First-principles data

r2SCAN+U gives InTiF4 (Pna2_1) a volume per atom of 15 Å³/atom.
r²SCAN predicts that Ca2Mg3Pt2In (Cm) has a density of states at the Fermi energy of 0.51 per eV per atom.
PBE0 predicts that Rb3Ti3O(PO4)3(P2O7) (Pca21) (on the r2SCAN structure) has a calculated band gap Eg of 5.1 eV. Experiment gives it a band gap of 3.54 eV (orthorhombic, UV-Vis diffuse reflectance).
HSE06 gives the point defect V_{N} in Ti3O3N2 (Cm) (site 2a at 0.82 0 0.06) a (+3/+2) level relative to the valence band maximum of 2.86 eV and a (+3/+2) level's depth below the conduction band minimum of 0.12 eV.
HSEsol predicts that ordered FeSi4As1.5P2.5 (P1) (P1 order with 42% unlike pairs) has a calculated smallest direct gap of 1.926 eV.
r2SCAN with HSE06 band edges predicts that the point defect F_{O} in dicalcium stannate (Pbam) (site 4h at 0.14 0.81 0.5, in the growth that favours it most) has a defect formation energy ΔHD,q (q = +1, EF = EV) of -2.33 eV and a defect formation energy ΔHD,q (q = -1, EF = EV) of 6.00 eV.
r2SCAN+rVV10 gives La4AsP2S (Imma) a 400–700 nm absorption cross section per volume of a sphere in water in the small-particle limit of 9.9 μm²/μm³ and a 700–1350 nm absorption cross section per volume of a sphere in water in the small-particle limit of 9.2 μm²/μm³.
r2SCAN+U gives MgFeCrO4 (P4_122) a mean Bader atomic volume of magnesium of 5.3 Å3, a mean Bader atomic volume of iron of 7.5 Å3, a mean Bader atomic volume of chromium of 7.6 Å3 and a mean Bader atomic volume of oxygen of 13.4 Å3.
HSE06+SOC gives hole carriers in ZnGeAsP (I2_12_12_1) a maximum power factor divided by relaxation time at 300 K with a Seebeck coefficient magnitude of at least 100 μV/K of 8.3 ×10¹⁰ W/(m K² s) and a maximum power factor divided by relaxation time at 600 K with a Seebeck coefficient magnitude of at least 100 μV/K of 34 ×10¹⁰ W/(m K² s).
r2SCAN with HSE06 band edges gives the point defect F_{S} in MgZn2S3 (Imm2) (site 2b at 0 0.5 0.23, in the growth that favours it most) a ΔHf (EF = E_VBM + Eg/2) of 0.96 eV.
r2SCAN+rVV10 gives hexagonal Si3N4(0001) on cubic K2O(111) a work of separation (WoS) of 3.15 J/m^2, a shortest film–substrate distance of 1.70 angstrom and a dipole-induced potential shift at the interface of 7.31 eV.
r²SCAN predicts that KCeON (R3m) has a K 3p orbital occupancy per atom of 5.9, a band center ε_3p − E_VBM of occupied K states of -13.75 eV, a Ce 5d orbital occupancy per atom of 1.7, a band center ε_5d − E_VBM of occupied Ce states of -2.19 eV, a Ce 4f orbital occupancy per atom of 1.0 and a band center ε_4f − E_VBM of occupied Ce states of -0.74 eV.
r2SCAN+rVV10 gives rhombohedral NiS(11-20) on monoclinic Y2SiO5(20-1) a shortest film–substrate distance of 1.87 angstrom.
r2SCAN+rVV10 predicts that TaPo2Cl6 (P-1) has a calculated min. direct gap (incl. SOC) of 0.58 eV.
r2SCAN+rVV10 predicts that C8H16CuIN4S2 (C2/c) has an average partial charge on nitrogen by Bader partitioning of -1.26 e, an average partial charge on hydrogen by Bader partitioning of 0.10 e, an average partial charge on copper by Bader partitioning of 0.40 e, an average partial charge on carbon by Bader partitioning of 0.47 e, an average partial charge on sulfur by Bader partitioning of -0.10 e and an average partial charge on iodine by Bader partitioning of -0.56 e.
r²SCAN gives Ba3Cu2Al7 (R-3m) a N_5d(EF) of Ba in states/(eV·Ba atom) of 0.49, a N_3d(EF) of Cu in states/(eV·Cu atom) of 0.097 and a N_3p(EF) of Al in states/(eV·Al atom) of 0.39.